r²SCAN+rVV10 run on Sn4Sb2P (space group R-3m) finished: theoretical electronic band gap = 0.00 eV
QSGW run on InAlPSb (space group P3m1) finished: theoretical electronic band gap = 1.07 eV
DFT-HSE06 run on K3DyHo2O6 (space group C2/m) (remark: 4f levels left out) finished: theoretical electronic band gap = 5.57 eV
DFT-HSE06 run on CuScSb2S5 (space group Cmc21) finished: theoretical electronic band gap = 1.58 eV
r²SCAN+rVV10 run on Ba3SiO (space group Pnma) finished: theoretical electronic band gap = 0.42 eV [lab value: band gap 0.62 eV (orthorhombic inverse perovskite, ceramic, 300 K, diffuse reflectance)]
DD-r²SCANH run on PbTiO3 (space group Imma) finished: theoretical electronic band gap = 3.25 eV
HISS run on La2Rh4PdBi3 (space group P-4m2) finished: theoretical electronic band gap = 0.00 eV
DFT-HSE06 run on K2Np3O8(SeO3)2 (space group P-1) finished: theoretical electronic band gap = 3.36 eV
DFT-HSE06 run on TaReO6 (space group Cmme) finished: theoretical electronic band gap = 2.96 eV
BLYP run on Pt5Ni3 (space group Cmmm), FM spin arrangement finished: theoretical electronic band gap = 0.00 eV
HSE03 run on alpha-ZrSi (space group Pnma) finished: theoretical electronic band gap = 0.00 eV [lab value: band gap 0 eV (B27, metallic, no gap)]
SOGGA run on Cu2SnBi (space group P-3m1) finished: theoretical electronic band gap = 0.00 eV